r²SCAN run on Cd3Sm4 (space group R-3) finished: tensile strain at maximum stress = 12 %, ideal strength under tension parallel to c = 3.69 GPa
GGA-PBEsol run on Hf2BAs (space group Cmcm) finished: near-Fermi-level density of states (DOS, window half-width ≈ 0.2 eV) = 0.362 states/eV per atom, Voigt–Reuss–Hill shear modulus = 101.5 GPa, E_Hill = 246.7 GPa, Hill-averaged Poisson ratio = 0.215, isotropic aggregate V_P = 4.893 km s⁻¹, polycrystalline transverse sound velocity = 2.949 km s⁻¹
r2SCAN with HSE06 band edges run on Cu2Sb on ZnO(000-1) (remark: this method failed its lab check) finished: Schottky barrier Φ_n = 0.38 eV, Schottky barrier Φ_p = 2.12 eV
r2SCAN+SOC run on CuPt3Y2 (space group P63/mmc), (10-10) surface plane, 9.4 Å thick layer finished: work function φ = 3.50 eV
r²SCAN run on CoSi2 on Si(001), with As segregation finished: energy per unit interface area = 1.17 J/m²
r2SCAN+rVV10 run on MoTa2Se6 (space group C2/m) (remark: metallic, and in good metals electrons carry most of the heat) finished: ratio of bulk modulus to shear modulus = 1.73, longitudinal wave velocity = 3.09 km s⁻¹, transverse wave speed c_T = 1.76 km s⁻¹, Debye velocity = 1.96 km s⁻¹, Debye characteristic temperature = 208 K, minimum phonon thermal conductivity = 0.47 W m⁻¹ K⁻¹
r²SCAN run on YSb (space group P4/mmm) finished: lowest Γ-point phonon frequency excluding acoustic modes (imaginary reported as negative) = 91.58 cm-1
r²SCAN run on PtCuO2 (space group Pmna) finished: density = 10.24 g/cm3, E_compound − E_competing phases = -33 meV/atom, atomization energy per atom = 4.49 eV atom⁻¹
a hybrid's calculation of manganese's light (HSE06 ΔSCF on r2SCAN+U's structure, scaled to measurement) run on spinel In2MgS4 finished: Mn²⁺ photoluminescence (PL) energy = 2.2 eV
the study of a defect (r2SCAN, against HSE06's band edges, with one trapped carrier's self-interaction removed) run on Zn2SiO4 (space group R-3), B on Si's site finished: E_f(defect) at E_F = (E_V + E_C)/2 for the most favorable chemical potentials = 1.36 eV
GFN1-xTB (tight binding) run on B3N2P (space group I-4m2) finished: effective mass of electrons = 1.35 m0
r²SCAN run on U2Na2SiO8F2 (space group I41/amd) finished: computed E_gap = 2.52 eV
HSE run on Ba4P3 (space group Pbam) finished: computed direct band gap = 1.49 eV, computed fundamental gap including spin–orbit effects = 1.36 eV
r²SCAN run on ZrTaB2 (space group Amm2) finished: Fermi-level density of states g(E_F) in the presence of SOC = 0.31 per eV per atom, cohesive energy including spin-orbit coupling = 7.16 eV atom⁻¹
GGA-PBEsol run on La4Ni4Ge2AsP (space group Imm2), +0.8% uniaxial strain along [010] finished: near-Fermi-level density of states (DOS, window half-width ≈ 0.4 eV) = 0.713 states/eV per atom, strain energy = 0.253 meV/atom, uniaxial tensile stress (negative in compression) = 0.817 GPa
r2SCAN+rVV10 and r2SCAN run on InSiTe (space group R-3m) finished: average ħω_LO = 20 meV
TASK run on ordered NbMoS2.5Se1.5 (space group P3m1), pressurized to 3 GPa finished: near-Fermi-level density of states (DOS, window half-width ≈ 0.4 eV) = 0.446 states/eV per atom
r²SCAN run on Ni4ScGe2 (space group P42/mnm) finished: volume = 13.2 Å³/atom
r2SCAN+rVV10 run on TiAlRbO4 (space group P-1) finished: density = 4.14 g/cm3, E_compound − E_competing phases = 26 meV/atom, atomization energy per atom = 6.06 eV atom⁻¹
r²SCAN run on ZnCuBaP2 (space group C2/m) finished: wavelength at the reflectance minimum = 740 nm, reflectance at the dip = 26 %
r2SCAN+rVV10 run on La6AsP5 (space group C2/m) finished: G-modulus = 47.8 GPa, E = 119 GPa, transverse contraction ratio = 0.24, density = 5.26 g/cm3, bulk modulus under hydrostatic loading = 77.0 GPa, Ranganathan–Ostoja-Starzewski anisotropy index = 0.65
r2SCAN+U run on Mg2UMoO6 (space group R3) finished: effective mass of electrons in the (001) plane = 4.5 m0, m_e* along c = 3.7 m0
r²SCAN run on Fe3Y2Ge5 (space group Ibam) finished: Ge 4p electron count per atom (filled states) = 2.9, centroid of the occupied Ge 4p PDOS (E_F = 0) = -3.66 eV
r²SCAN run on ordered Rb0.5K0.5BH4 (space group R-3m) finished: in-plane (ab) hole effective mass = 5.1 m0, c-axis hole effective mass = 8.7 m0
r²SCAN run on FeTiSi (space group P-62m) finished: unscreened plasma frequency = 2.32 eV, rms band velocity at the Fermi level = 2.49 ×10⁵ m/s, ρ_0 × λ = 24.0 ×10⁻¹⁶ Ω m², min. plasma freq. = 1.76 eV, ω_p,max = 3.15 eV, ρ × λ (best axis) = 13.7 ×10⁻¹⁶ Ω m²
r2SCAN+rVV10 run on Bi2GaCa (space group P4/nmm) finished: minimum Ga–Bi interatomic distance = 2.94 angstrom, minimum Bi–Bi interatomic distance = 3.36 angstrom, minimum Ca–Bi interatomic distance = 3.38 angstrom
r2SCAN+rVV10 with HSE06 band edges run on tetragonal Pr2O2Te(101)/trigonal AgScSe2(10-10) stack, coincidence cell 3 (remark: 4f levels left out) finished: barrier height for holes going from Pr2O2Te to AgScSe2 = 0.416 eV, barrier height for electrons going from AgScSe2 to Pr2O2Te = 1.31 eV
HSE06 + SOC run on RbYSeO3Cl2 (space group P-1), n-type carriers (remark: The electrons are so heavy that they may hop rather than move in bands, which the calculation assumes) finished: thermoelectric power at 300 K and a carrier density of 1e+18 cm⁻³ = -759 μV K⁻¹, thermoelectric power at 300 K and a carrier density of 1e+19 cm⁻³ = -561 μV K⁻¹, thermoelectric power at 300 K and a carrier density of 1e+20 cm⁻³ = -363 μV K⁻¹, thermoelectric power at 300 K and a carrier density of 1e+21 cm⁻³ = -166 μV K⁻¹
r²SCAN run on LiSr3OsO6 (space group C2/c) finished: formation energy from the elements = -2.36 eV atom⁻¹
r²SCAN run on La2Ir3ZnSb4 (space group P-4m2) finished: real part of the dielectric function at 633 nm = 3.0, ε_2 at 633 nm = 15
r2SCAN+D3(BJ) run on C2H6Zn (space group P21/c) (remark: doubtful) finished: harmonic average of the effective mass of holes over crystal directions = 1.746 m0
r2SCAN+rVV10 run on TcCs2I6 (space group Fm-3m) finished: Tc spin moment magnitude (with SOC) = 2.35 μB